First-principles data

MoCrAs2O6 in P-31c, #163 by r2SCAN+rVV10 => largest local moment 2.14 Bohr magnetons, magnetisation μ0M 0.00 T
B2AsBi in P-4m2, on the lattice of B2AsSb by HSE03 => theoretical Eg (direct) 1.134 eV
Al2InAs3 in P3m1, #156 by PBE+D3(BJ) => volume per atom 24.6 Å^3/atom
TlMg2Y3 in P-3m1, #164 by WC => volume per atom 26.3 Å^3/atom
AlB2-type MoB2, under an applied pressure of 16 GPa by PET-MAD-S 1.6 (machine-learned potential) => softest optical mode frequency at q = 0 (negative if unstable) 370.0 cm^-1
Co2Mn2Rb2H13 in Imm2, #44 by DFT (r2SCAN) => largest local moment 3.08 Bohr magnetons, magnetisation μ0M 0.60 T, abs(P(EF)) 100 %, E(lowest non-FM order) − E(FM) 38 meV per magnetic atom
VF2 in Pbcn by r2SCAN+U => maximum altermagnetic spin splitting 0.06 eV, average altermagnetic spin splitting 0.006 eV, altermagnetic (AM) stabilisation energy ΔE = min(E_non-AM) − min(EAM) 0.1 meV per magnetic atom
Rb2SiF6 in Fm-3m, #225 by HSE06@PBE => theoretical energy gap 9.60 eV
double perovskite InBa2SbO6 by the Wannier-Mott model (on r2SCAN's masses and permittivity) => a_exc (Wannier-Mott) 12.5 Å, Wannier-Mott exciton binding energy 0.136 eV
CsI in Fm-3m, #225 by r2SCAN+rVV10 => crystal density 3.82 g/cm^3, energy above the convex hull of competing phases 41 meV per atom, atomization energy per atom 2.88 eV per atom; vs observed: CsI (Pm-3m): cohesive energy = 127 kcal/mol (eight-coordinate structure); CsI (cubic, Pm-3m): density = 4.51 g/cm³ (298 K)
Ca3Bi2 in P-3m1 by DFT (r2SCAN) => theoretical energy gap 0.69 eV
Cd2Mn6CN in P4/mmm, #123 by DFT-PBE => volume per atom 13.0 Å^3/atom
InCd2Sr in I4/mcm, #140, wavelength: 532, thickness: 10 by DFT (r2SCAN) => b* (yellowness/blueness) 2, C* (CIE L*C*h) 2, flat-surface absorptance averaged over the solar spectrum 22 %, visible light transmission (VLT) at 10 nm film thickness 33 %, hyperbolic window width ΔE 0.00 eV, difference in reflectivity between polarization directions at a wavelength of 532 nm 9 points
cristobalite-type BPO4 in I-4, #82, biaxially strained by +3% in the (100) plane, cell otherwise fixed by PBEsol+D3 => hole effective mass (harmonic mean over directions) 4.180 m_0, E(ε) − E(0) 12.00 meV per atom, mean in-plane normal stress in the tension-positive convention 6.163 GPa
Mg3CoO4 in Pm-3m by DFT (r2SCAN) => heat of formation -2.49 eV per atom
CuBaSF in P4/nmm, #129 by r2SCAN+rVV10 => theoretical Eg (direct) 1.83 eV; vs observed: band gap = 3.2 eV (optical measurement)
CdSr2Ge in Fm-3m, #225 by DFT (r2SCAN) => heat of formation -0.50 eV per atom
α-Ta2C in P-3m1, at 6 GPa by DFT (LDA) (remark: doubtful) => average band velocity magnitude at EF 4.017 10⁵ m/s
Tl3AsS3 in R3m by hybrid DFT (HSE06) => theoretical Eg (direct) 1.50 eV
RbKTeSe2 in Cmc21 by DFT (r2SCAN) => volume per atom 34.1 Å^3/atom
Cu2LiGe in Fm-3m, #225 by DFT (LDA) => electronic DOS in a window of about ±0.2 eV centered on the Fermi energy 0.222 states/eV per atom, average band velocity magnitude at EF 11.06 10⁵ m/s
cubic SrCl2, under an applied pressure of 3 GPa by PET-OMat-S (machine-learned potential) => volume per atom 27.0 Å^3/atom; vs observed: SrCl2 (Fm-3m) at ambient pressure: volume = 28.30 Å³/atom (diffraction)
PdVAsO6 in P312 by r2SCAN+U => volume per atom 10.6 Å^3/atom
Co2CrTaAs2 in I-42d, #122 by DFT-PBE => crystal density 9.18 g/cm^3, energy above the convex hull of competing phases 56 meV per atom, atomization energy per atom 4.95 eV per atom, DOS at the Fermi level 0.55 per eV per atom